Calculated properties

Ag1 Bi1 Cr4 O14 [I4] by r²SCAN+SOC (remark: The holes are so heavy that they may hop rather than move in bands, which the calculation assumes) => electrical conductivity per relaxation time σ/τ of the undoped material at 900 K 2.7e-05 ×10¹⁸ per Ω m s
P21/m ZrS3(001) on R-3m GeSb2Te4(0001) by r²SCAN+rVV10 with HSE06 band edges => VBM of ZrS<sub>3</sub> relative to GeSb<sub>2</sub>Te<sub>4</sub> -2.00 eV
chromium hexafluoride (CrF<sub>6</sub>) [R-3] by rev-vdW-DF2 => calculated smallest direct gap 1.806 eV
Be1 I1 La2 Ni1 [P-6m2] by r²SCAN+rVV10 => total spin moment (SOC included) 0.06 μB per formula unit
Ca2 Ge7 O16 [P-4b2], Ca-site vacancy, in the growth that favours it most by r²SCAN with HSE06 band edges (remark: further charges may be stable) => defect formation energy of the -2 charge state for E<sub>F</sub> at the valence band edge 8.46 eV
Ba2MgCu3Sn4 [P-4m2] by DFT (r2SCAN) => λ<sub>dip</sub> (reflectance) 540 nm, reflectivity at the bottom of the spectral dip 38 %
Ruddlesden-Popper Ba<sub>2</sub>ZrO<sub>4</sub> [I4/mmm] by DFT (r2SCAN) => fraction of the positive contribution to thermal expansion canceled by modes with negative Grüneisen parameters at 300 K (r2SCAN) 0.00 %, direction-averaged CLTE at 300 K (full QHA with r2SCAN) 11.0 ×10⁻⁶ K⁻¹, mean linear CTE (300–1000 K) mismatch with 5 × 10⁻⁶/K (r2SCAN) 6.11 ×10⁻⁶ K⁻¹
Ge1 Hg1 La1 [C2/m] by DFT (r2SCAN) => number of 4s electrons per germanium atom in filled states 1.4, centroid of the occupied Ge 4s PDOS (E<sub>F</sub> = 0) -8.61 eV, number of 4p electrons per germanium atom in filled states 2.8, centroid of the occupied Ge 4p PDOS (E<sub>F</sub> = 0) -2.81 eV
Al1 Ga4 Sb5 [I-4m2] by AM05 (remark: doubtful: the gap is so narrow that the bands may be inverted) => hole effective mass (harmonic mean over directions) 0.041 m0
B4 Nb3 [Immm] by DFT (r2SCAN) => cell length a 3.145 Å, unit cell dimension b 3.302 Å, unit cell dimension c 14.10 Å, D<sub>calc</sub> 7.304 g/cm^3, mean nearest-neighbour distance 2.071 Å, d<sub>min</sub>(B–first shell) 1.811 Å; vs lab value: a = 3.137, b = 3.305, c = 14.82 Å (diffraction, on the paper's own axes), density 7.3 g/cm³
Mo2 P3 [C2/m] by DFT (r2SCAN) => plasma frequency 2.76 eV, √⟨v_F²⟩ 3.92 ×10⁵ m/s, product of electrical resistivity ρ and carrier mean free path λ 28.1 ×10⁻¹⁶ Ω m², minimum plasma frequency 1.71 eV, max. plasma freq. 3.94 eV, ρ × λ (best axis) 16.5 ×10⁻¹⁶ Ω m²
Heusler ZrNi<sub>2</sub>Sn, on the lattice of NbNi2Sn by DFT (r2SCAN) => electronic density of states near the Fermi level (within about 0.2 eV) 0.515 states/eV per atom, Fermi velocity averaged over the Fermi surface 3.980 10⁵ m/s, maximum local spin moment 0.000 Bohr magnetons, free-carrier plasma energy averaged over all directions 4.112 eV, direction-averaged ρλ 13.30 10⁻¹⁶ Ω m²